DFT results

Q: What does DFT (r2SCAN) give for IrZn7 [#225]?
A: The theoretical band gap with spin-orbit coupling is 0.00 eV.

Q: What does hybrid DFT (HSE06) give for MgPtTe2 [#71]?
A: The theoretical band gap with spin-orbit coupling is 0.00 eV.

Task: estimate the DFT (r2SCAN) result for Eu(IO3)2 [#15].
Answer: theoretical band gap with spin-orbit coupling 0.00 eV

Task: estimate the DFT (r2SCAN) result for TiPdPtAu [#119].
Answer: theoretical band gap with spin-orbit coupling 0.00 eV

Q: What does HSEsol give for Mg7HgCd8Te4Se12 [#1]?
A: The theoretical band gap with spin-orbit coupling is 1.82 eV, the density is 4.96 g/cm³ and the energy above competing phases is 53 meV/atom.

Task: estimate the hybrid DFT (HSE06) result for LaPt3As [#129].
Answer: theoretical band gap with spin-orbit coupling 0.00 eV

Q: What does r2SCAN+U give for Ba3Mn2WO9 [#164]?
A: The theoretical band gap with spin-orbit coupling is 0.00 eV.

Task: estimate the DFT (r2SCAN) result for TiPd2Pt [Amm2].
Answer: theoretical band gap with spin-orbit coupling 0.00 eV

Task: estimate the hybrid DFT (HSE06) result for Ba3Bi2ThO9 [#164].
Answer: theoretical band gap with spin-orbit coupling 0.00 eV

Task: estimate the hybrid DFT (HSE06) result for a randomly substituted solid solution of (BixAs1−x)2S3 (x = 0.9375) [#62].
Answer: theoretical band gap with spin-orbit coupling 1.54 eV and theoretical least direct gap 2.18 eV

Task: estimate the r2SCAN+rVV10 result for Ta2Te3Se [P-6m2].
Answer: theoretical band gap with spin-orbit coupling 0.00 eV

Task: estimate the DFT (r2SCAN) result for In12Ga2Sn5 [C2/m].
Answer: theoretical band gap with spin-orbit coupling 0.00 eV

Q: What does DFT (r2SCAN) give for Ta8Al7 [#136]?
A: The theoretical band gap with spin-orbit coupling is 0.00 eV.

Task: estimate the DFT (r2SCAN) result for VPd4Au [#47].
Answer: theoretical band gap with spin-orbit coupling 0.00 eV

Q: What does DFT (r2SCAN) give for Ni6CuSb [#187]?
A: The theoretical band gap with spin-orbit coupling is 0.00 eV.

Q: What does hybrid DFT (HSE06) give for MgGeAs2 [#122]?
A: The theoretical band gap with spin-orbit coupling is 1.53 eV.

Task: estimate the DFT (r2SCAN) result for MnIr4Al3 [I4/mmm].
Answer: theoretical band gap with spin-orbit coupling 0.00 eV

Task: estimate the r2SCAN+rVV10 result for Y4ScSb5 [#87].
Answer: theoretical band gap with spin-orbit coupling 0.00 eV

Q: What does DFT (r2SCAN) give for MgHf2Mo [P4/mmm]?
A: The theoretical band gap with spin-orbit coupling is 0.00 eV.

Q: What does hybrid DFT (HSE06) give for Sr7PbO8 [Fm-3m]?
A: The theoretical band gap with spin-orbit coupling is 3.63 eV.

Task: estimate the DFT (r2SCAN) result for Ba2GaSn6 [#225].
Answer: theoretical band gap with spin-orbit coupling 0.00 eV

Q: What does hybrid DFT (HSE06) give for Ag16Mg8Ga7AlF56 [C2/m]?
A: The theoretical band gap with spin-orbit coupling is 3.76 eV.

Task: estimate the hybrid DFT (HSE06) result for Li2HfAsP [P3m1].
Answer: theoretical band gap with spin-orbit coupling 0.00 eV

Task: estimate the r2SCAN+rVV10 result for CsTl2Br8 [#12].
Answer: theoretical band gap with spin-orbit coupling 0.00 eV

Q: What does DFT (r2SCAN) give for U3Co3Sb4 [#220]?
A: The theoretical band gap with spin-orbit coupling is 0.00 eV.
When it is measured, the band gap is 0 eV (metallic, no gap).

Q: What does hybrid DFT (HSE06) give for BiAuSe [P3m1]?
A: The theoretical band gap with spin-orbit coupling is 0.00 eV.

Q: What does DFT (r2SCAN) give for Pd2InSn [#59]?
A: The theoretical band gap with spin-orbit coupling is 0.00 eV.

Q: What does DFT (r2SCAN) give for Na2US3 [#12]?
A: The theoretical band gap with spin-orbit coupling is 0.10 eV.

Task: estimate the hybrid DFT (HSE06) result for KBa6TaSi6F42 [#148].
Answer: theoretical band gap with spin-orbit coupling 6.85 eV

Task: estimate the hybrid DFT (HSE06) result for a randomly substituted solid solution of AgInxRh1−xO2 (x = 0.5) [#166].
Answer: theoretical band gap with spin-orbit coupling 2.02 eV and theoretical gap bowing 1.30 eV

Task: estimate the DFT (r2SCAN) result for TaV2Sb [Ama2].
Answer: theoretical band gap with spin-orbit coupling 0.00 eV

Task: estimate the r2SCAN+rVV10 result for GaHf4Se8 [R-3m].
Answer: theoretical band gap with spin-orbit coupling 0.00 eV